Q: What does DFT-r2SCAN give for Cr5MnIr6 in Immm?
A: The calculated E_g is 0.00 eV.

Task: estimate the r2SCAN+rVV10 result for PbSn3O8 in R-3.
Answer: calculated E_g 0.76 eV

Q: What does DFT-HSE06 give for NbVO4 in C2/m?
A: The calculated E_g is 2.88 eV.

Q: What does DFT-PBEsol give for Mn2FeAl in P4/mmm?
A: The calculated E_g is 0.00 eV.

Q: What does DFT-HSE06 give for ordered Hg0.25Zn0.75Se in Pmn2_1?
A: The calculated E_g is 1.61 eV.

Task: estimate the DD-r2SCANH result for CoPS in P213.
Answer: calculated E_g 1.76 eV
Experiment gives CoPS (pyrite-type derivative, tetragonal) a band gap of 0.4 eV (298 K).

Task: estimate the DFT-HSE06 result for Sc2SeP in R3m.
Answer: calculated E_g 0.00 eV

Q: What does DFT-r2SCAN give for Mg2B2N in R-3m?
A: The calculated E_g is 0.00 eV.

Q: What does DFT-HSE06 give for a disordered solid solution of GdTa0.75Nb0.25O4 in C2/c?
A: The calculated E_g is 5.41 eV.

Q: What does r2SCAN+rVV10 give for Nd2AgSe in R-3m (remark: 4f levels left out)?
A: The calculated E_g is 0.00 eV.

Task: estimate the DFT-HSE06 result for CoRe2O8 in P-3m1.
Answer: calculated E_g 3.82 eV

Q: What does DFT-r2SCAN give for GdMn2Si2 in I4/mmm (-0.8% biaxial strain parallel to (001))?
A: The calculated E_g is 0.00 eV.

Q: What does DFT-HSE06 give for a (10-10)-oriented surface of Sc3Pt2Ga3 in P-62m (film thickness 6.1 Å)?
A: The calculated E_g is 0.00 eV.

Task: estimate the r2SCAN+rVV10 result for K2PmTbSe4 in P2/m (remark: 4f levels left out).
Answer: calculated E_g 2.17 eV

Task: estimate the DFT-HSE06 result for Bi6CrO12 in R-3.
Answer: calculated E_g 1.05 eV

Q: What does DFT-HSE06 give for C15H14O2 in P-1?
A: The calculated E_g is 3.26 eV.

Task: estimate the WC result for BaPt2Zn3 in P6/mmm.
Answer: calculated E_g 0.00 eV

Task: estimate the DFT-HSE06 result for CrSbO4 (chromium antimonate) in I-4m2.
Answer: calculated E_g 3.04 eV

Q: What does HISS give for AgErTe2 in R-3m (remark: doubtful)?
A: The calculated E_g is 1.94 eV.

Task: estimate the HSE06 with spin-orbit coupling result for orthorhombic Ba2SiO4 in Pnma (on the r2SCAN structure).
Answer: calculated E_g 6.42 eV

Q: What does DD-r2SCANH give for calcite-type aluminum orthoborate?
A: The calculated E_g is 10.12 eV.

Q: What does DFT-HSE06 give for a (10-10)-oriented surface of Ag2Cr2TiSe6 in P-31m (film thickness 10.8 Å) (remark: doubtful)?
A: The calculated E_g is 0.74 eV.

Task: estimate the r2SCAN+rVV10 result for K2CaGeCl6 in R3.
Answer: calculated E_g 4.15 eV

Task: estimate the HSE06+D3 result for Bi2Se3 (bismuth selenide) in C2/m (at 2 GPa).
Answer: calculated E_g 0.71 eV
When Bi2Se3 (tetradymite, R-3m) at ambient pressure is measured, the band gap is 0.27 eV (298 K).

Q: What does DFT-HSE06 give for defect chalcopyrite magnesium gallium selenide?
A: The calculated E_g is 2.97 eV.
In the lab, MgGa2Se4 (I-4) shows a band gap of 2.96 eV (defect chalcopyrite-like, tetragonal, powder, 300 K, UV-Vis-NIR diffuse reflectance).

Task: estimate the HISS result for Mo2C in Pbcn.
Answer: calculated E_g 0.00 eV
Experimentally, it has a band gap of 0 eV (a metal, no gap).

Task: estimate the DFT-r2SCAN result for ErMoO4Cl in C2/m (remark: 4f levels left out).
Answer: calculated E_g 2.91 eV

Q: What does r2SCAN+SOC give for RhPtCu4 in P4/mmm?
A: The calculated E_g is 0.00 eV.

Q: What does DFT (LDA) give for Sr4In6O12S in I-43m?
A: The calculated E_g is 1.36 eV.

Q: What does DFT-HSE06 give for Cs2TlInCl4 in P2/m?
A: The calculated E_g is 3.58 eV.

Task: estimate the r2SCAN+D3(BJ) result for a two-dimensional (2D) nanosheet of 4H-silver iodide in P6_3mc (layer count 1).
Answer: calculated E_g 2.49 eV
When bulk AgI (wurtzite, P63mc) is measured, the band gap is 2.8 eV (300 K).

Task: estimate the DFT-HSE06 result for Sc2IO6 in P42/mnm.
Answer: calculated E_g 0.00 eV